Simulation summary

crystal  space group  case  method  remark  result  lab value
strontium rhodium ruthenium oxide (Sr₂RhRuO₆)  R3̄  -  r2SCAN shifted to the HSE06 gap  -  refractive index n (λ → ∞) 3.26; high-frequency dielectric constant ε∞ 10.7; RI at 589 nm 4.58; Δn(λ → ∞) 0.061; birefringence (λ = 589 nm) 0.204; E_onset (direct absorption, α = 1/μm) 1.44 eV  -
rubidium potassium vanadium oxide (Rb₂K₂V₂O₇)  C2/m  -  HSE06  -  calculated bandgap 5.07 eV  -
copper mercury gallium sulfide (CuHg₂GaS₄)  I4̄  Ga_Cu, in the growth that favours it most  r2SCAN with HSE06 band edges  further charges may be stable  ΔHf (EF = E_VBM + Eg/2) -0.09 eV  -
Zn2GaTe4  I-42m  -  r2SCAN+rVV10  -  Ga quadrupolar coupling magnitude 2.05 MHz; highest nuclear quadrupole resonance frequency of gallium 1.02 MHz; EFG Vzz (Te) 18.7 ×10²¹ V/m²; η of the EFG at Te 0.69  -
molybdenite (molybdenum disulfide)  P6₃/mmc  V_S-W_Mo associate  HSE06  -  Eb (> 0 is attractive) for Fermi energy at the valence band edge -0.03 eV; Eb (> 0 is attractive) for Fermi energy at mid-gap -0.03 eV; Eb (> 0 is attractive) for Fermi energy at the conduction band edge -0.09 eV; Eb (> 0 is attractive) for neutral pair from neutral constituents -0.03 eV  -
YScZr2Sb2  I4mm  -  r2SCAN  -  perceptual lightness L* 71; colour parameter a* 3; b* value 3; CIELAB chroma 4  -
dibarium trisilicate (Ba₂Si₃O₈)  P2₁/c  N_O, site 4e at 0.5 0.65 0.71  r2SCAN with HSE06 band edges  -  emission FWHM at room temperature for electron capture in charge state 0 0.84 eV  -
Zr-Zn-Ga compound ZrZnGa  P6₃/mmc  -  r2SCAN  -  imaginary part of the interband dielectric function at 3 eV 15; imaginary part of the interband dielectric function at 5 eV 13  -
P21/c Ca3WO6(10-1) on R-3m LaCuO2(01-12)  -  -  r2SCAN+rVV10  -  ideal work of separation 1.31 J/m^2; minimum distance across the interface d_min 2.27 angstrom; interfacial dipole -0.0247 eV  -
GaGeInTe₃  I4mm  +1% biaxial strain in the (100) plane  PET-OMat-S (machine-learned potential)  -  lowest Γ-point phonon frequency excluding acoustic modes (imaginary reported as negative) -65.69 cm⁻¹  -
amorphous Zr₀.₈₃Lu₀.₁₇O₁.₉₁₅  -  -  r2SCAN+rVV10  a learned potential made the glass  density 6.097 g/cm3; Young's modulus E 124.858 GPa; average cation CN 6.407; average distance between bonded atoms 2.146 angstrom; formation energy E_f -3.683 eV/atom  -
calcium silver tin bromide (CaAg₂SnBr₆)  R3̄  -  r2SCAN+rVV10  -  effective mass of holes in the a–b plane 2.4 m_0; mh* along c 3.1 m_0  -
β-arsenic telluride  R3̄m  +2.25% biaxial strain in the (0001) plane, other dimensions held  HSE12  -  calculated bandgap 0.50 eV  unstrained As2Te3 (C2/m): band gap 1.0 eV (298 K)
La-Rh-Ga compound La₂RhGa  P2₁/m  -  r2SCAN  -  perceptual lightness L* 75; colour parameter a* 3; b* value 0.00; CIELAB chroma 3  -
potassium platinum selenide (K₂Pt₃Se₄)  Fmmm  -  HSE06  -  a-axis length 6.550 angstrom; cell parameter along the b axis 11.32 angstrom; length of lattice vector c 13.12 angstrom; density 6.683 g/cm3; mean nearest-neighbour distance 2.720 angstrom; average distance from K to its 15 nearest neighbors 3.759 angstrom  -
potassium arsenide (KAs₂)  C2/m  -  r2SCAN+rVV10  -  elastic stiffness C11 43.1 GPa; elastic stiffness C12 4.4 GPa; elastic stiffness C13 15.4 GPa; elastic stiffness C22 93.2 GPa; elastic stiffness C23 18.2 GPa; elastic stiffness C33 44.8 GPa  -
B20 iron germanide  P2₁3  -  PBEsol  -  spin magnetic moment of Fe 1.09 Bohr magnetons  ordered moment 1 μB (cubic B20, for Fe, quoted from earlier work)
strontium zirconate (SrZrO₃)  Pnma  (001) face, top layer 2 O, then O  r2SCAN  -  specific surface energy 1.32 J/m^2  -
La-Cu-Pb compound La₅CuPb₃  P6₃/mcm  -  r2SCAN  -  free-carrier plasma frequency 1.81 eV; square root of the mean-square Fermi velocity 2.45 ×10⁵ m/s; ρ0λ product 40.6 ×10⁻¹⁶ Ω m²; smallest intraband plasma frequency 1.21 eV; ωp,max 2.63 eV; ρλ along the most favorable axis 20.1 ×10⁻¹⁶ Ω m²  -
cubic perovskite strontium lithium hydride  -  -  r2SCAN  -  E_above_hull 0.0 meV/atom; cohesion energy 2.68 eV/atom; density 2.96 g/cm3  density 2.877 g/cm³ (perovskite, X-ray powder diffraction)
Ni3Si  Pm-3m  +2% uniaxial strain along [110], other dimensions held  PET-OMAD-S (machine-learned potential)  -  strain energy 5.037 meV/atom; uniaxial stress (+ tensile, − compressive) 7.351 GPa  -
SrCuCrS3  P21/m  -  r2SCAN  -  m*_DOS (electrons) 6.4 m_0; Nc at room temperature 4e+20 cm^-3; energy distance to the next-lowest conduction band with the same spin orientation 0.00 eV; hole mass 1.2 m_0; valence band DOS mass 3.2 m_0; Nv at room temperature 1.4e+20 cm^-3  -
PtAlSi  F-43m  -  PBEsol  -  lowest Γ-point phonon frequency excluding acoustic modes (imaginary reported as negative) 245.6 cm⁻¹  -
niobium oxytrifluoride (NbOF₃)  Aem2  -  r2SCAN+rVV10  -  E_above_hull 9 meV/atom; cohesion energy 5.74 eV/atom; density 4.32 g/cm3  -